Q: What does HSE06 give for Ti2(SO4)3 in P-1?
A: The electronic dielectric constant is 2.72, the index of refraction is 1.65, the birefringence δ is 0.027, the optical reflectivity at photon energies below E_g is 0.060 and the high-frequency polarizability α_∞ is 20.2 Å³ per formula unit.

Task: estimate the HSE06+D3 result for α-GeS (remark: D3 may have made this false).
Answer: electronic dielectric constant 9.98
Experiment gives it an electronic permittivity of 14.8 (along c).

Task: estimate the r2SCAN result for LiAsF6·H2O in Imma.
Answer: electronic dielectric constant 1.96, ionic part of the relative permittivity 2.71, index of refraction 1.40, birefringence δ 0.011, optical reflectivity at photon energies below E_g 0.028 and high-frequency polarizability α_∞ 6.90 Å³ per formula unit

Q: What does HSE06 give for CaPdPt2O6 in Cmmm?
A: The electronic dielectric constant is 6.84, the index of refraction is 2.61, the birefringence δ is 0.216, the optical reflectivity at photon energies below E_g is 0.200 and the high-frequency polarizability α_∞ is 18.6 Å³ per formula unit.

Q: What does HSE06 give for hexagonal Li2O2 in P63/mmc?
A: The electronic dielectric constant is 2.73, the index of refraction is 1.65, the birefringence δ is 0.271, the optical reflectivity at photon energies below E_g is 0.060 and the high-frequency polarizability α_∞ is 2.78 Å³ per formula unit.

Q: What does r2SCAN give for Ba12Cl5F19 in P-62m?
A: The electronic dielectric constant is 2.61, the ionic part of the relative permittivity is 7.29, the index of refraction is 1.62, the birefringence δ is 0.008, the optical reflectivity at photon energies below E_g is 0.055 and the high-frequency polarizability α_∞ is 61.0 Å³ per formula unit.

Task: estimate the r2SCAN result for BaScO2F in P4/mmm.
Answer: electronic dielectric constant 3.87, ionic part of the relative permittivity 56.7, index of refraction 1.97, birefringence δ 0.116, optical reflectivity at photon energies below E_g 0.106 and high-frequency polarizability α_∞ 8.41 Å³ per formula unit

Task: estimate the HSE06 result for Tl3InF6 in Fm-3m.
Answer: electronic dielectric constant 2.93, index of refraction 1.71, birefringence δ 0.000, optical reflectivity at photon energies below E_g 0.069 and high-frequency polarizability α_∞ 18.8 Å³ per formula unit
As measured, it has a refractive index of 1.746 (cubic, single crystal, at 589 nm).

Task: estimate the HSE06 result for CaNb2O(P4O13)(P2O7) in C2/m.
Answer: electronic dielectric constant 2.71, index of refraction 1.65, birefringence δ 0.042, optical reflectivity at photon energies below E_g 0.060 and high-frequency polarizability α_∞ 38.0 Å³ per formula unit

Task: estimate the r2SCAN result for SrGe2O5 in P-1.
Answer: electronic dielectric constant 3.59, ionic part of the relative permittivity 8.25, index of refraction 1.89, birefringence δ 0.054, optical reflectivity at photon energies below E_g 0.095 and high-frequency polarizability α_∞ 10.6 Å³ per formula unit

Task: estimate the r2SCAN+U and HSE06 result for Ca2CrRuO6 in P2_1/c.
Answer: electronic dielectric constant 6.32, ionic part of the relative permittivity 15.5, index of refraction 2.51, birefringence δ 0.033, optical reflectivity at photon energies below E_g 0.186 and high-frequency polarizability α_∞ 16.9 Å³ per formula unit

Q: What does r2SCAN and r2SCAN+rVV10 give for NbTeS4 in P-1?
A: The electronic dielectric constant is 11.0, the ionic part of the relative permittivity is 2.98, the index of refraction is 3.32, the birefringence δ is 1.523, the optical reflectivity at photon energies below E_g is 0.289 and the high-frequency polarizability α_∞ is 26.4 Å³ per formula unit.

Q: What does HSE06 give for Bi6FeNb3O18 in P1?
A: The electronic dielectric constant is 5.54, the index of refraction is 2.35, the birefringence δ is 0.075, the optical reflectivity at photon energies below E_g is 0.163 and the high-frequency polarizability α_∞ is 55.1 Å³ per formula unit.

Q: What does HSE06 give for ZrO2 in Pnma?
A: The electronic dielectric constant is 4.39, the index of refraction is 2.09, the birefringence δ is 0.078, the optical reflectivity at photon energies below E_g is 0.125 and the high-frequency polarizability α_∞ is 4.54 Å³ per formula unit.
When ZrO2 (phase not stated) is measured, the electronic permittivity is 4.8 (from refractive index squared), the refractive index is 2.2 (average index) and the size of the birefringence is 0.07.

Task: estimate the r2SCAN result for Sr5Ge2N6 in C2/c.
Answer: electronic dielectric constant 5.21, ionic part of the relative permittivity 19.5, index of refraction 2.28, birefringence δ 0.019, optical reflectivity at photon energies below E_g 0.153 and high-frequency polarizability α_∞ 31.7 Å³ per formula unit

Q: What does r2SCAN give for InTaO3 in C2/m?
A: The electronic dielectric constant is 5.39, the ionic part of the relative permittivity is 35.2, the index of refraction is 2.32, the birefringence δ is 0.212, the optical reflectivity at photon energies below E_g is 0.158 and the high-frequency polarizability α_∞ is 12.1 Å³ per formula unit.

Q: What does HSE06 give for LiFePO4 in Cmcm?
A: The electronic dielectric constant is 2.97, the index of refraction is 1.72, the birefringence δ is 0.026, the optical reflectivity at photon energies below E_g is 0.071 and the high-frequency polarizability α_∞ is 6.72 Å³ per formula unit.
In experiments on LiFePO4 (triphylite, Pnma), the refractive index is 1.7 (at 589 nm, middle principal value) and the size of the birefringence is 0.008.

Task: estimate the r2SCAN+U result for La4NiO8 in Cmmm (remark: has imaginary modes).
Answer: electronic dielectric constant 5.76, index of refraction 2.40, birefringence δ 0.245, optical reflectivity at photon energies below E_g 0.170, high-frequency polarizability α_∞ 26.3 Å³ per formula unit and maximum polar LO phonon wavenumber 697 1/cm

Task: estimate the HSE06 result for CuC3N3H4Cl in P-1.
Answer: electronic dielectric constant 3.02, index of refraction 1.74, birefringence δ 0.257, optical reflectivity at photon energies below E_g 0.073 and high-frequency polarizability α_∞ 12.4 Å³ per formula unit

Q: What does r2SCAN+U+rVV10 and HSE06 give for Cs2NiO2 in I4/mmm?
A: The electronic dielectric constant is 3.05, the ionic part of the relative permittivity is 4.26, the index of refraction is 1.75, the birefringence δ is 0.168, the optical reflectivity at photon energies below E_g is 0.074 and the high-frequency polarizability α_∞ is 12.3 Å³ per formula unit.

Q: What does r2SCAN give for alpha-BiB3O6 in C2?
A: The electronic dielectric constant is 3.31, the ionic part of the relative permittivity is 5.25, the index of refraction is 1.82, the birefringence δ is 0.166, the optical reflectivity at photon energies below E_g is 0.084 and the high-frequency polarizability α_∞ is 11.8 Å³ per formula unit.
In the lab, it shows an electronic permittivity of 3.3 (monoclinic, single crystal, along c, 300 K, polarized IR reflectivity) and a refractive index of 1.784 (single crystal, at 1064 nm, middle principal value, 298 K).

Q: What does r2SCAN give for Sn5O(PO4)6 in R-3?
A: The electronic dielectric constant is 2.58, the ionic part of the relative permittivity is 5.33, the index of refraction is 1.61, the birefringence δ is 0.032, the optical reflectivity at photon energies below E_g is 0.054 and the high-frequency polarizability α_∞ is 44.2 Å³ per formula unit.

Task: estimate the HSE06 result for AgC2N2H4S in P-1.
Answer: electronic dielectric constant 3.35, index of refraction 1.83, birefringence δ 0.289, optical reflectivity at photon energies below E_g 0.086 and high-frequency polarizability α_∞ 12.0 Å³ per formula unit

Task: estimate the HSE06 result for Mg2Ga2Se4S in P-3m1.
Answer: electronic dielectric constant 5.87, index of refraction 2.42, birefringence δ 0.053, optical reflectivity at photon energies below E_g 0.173 and high-frequency polarizability α_∞ 29.9 Å³ per formula unit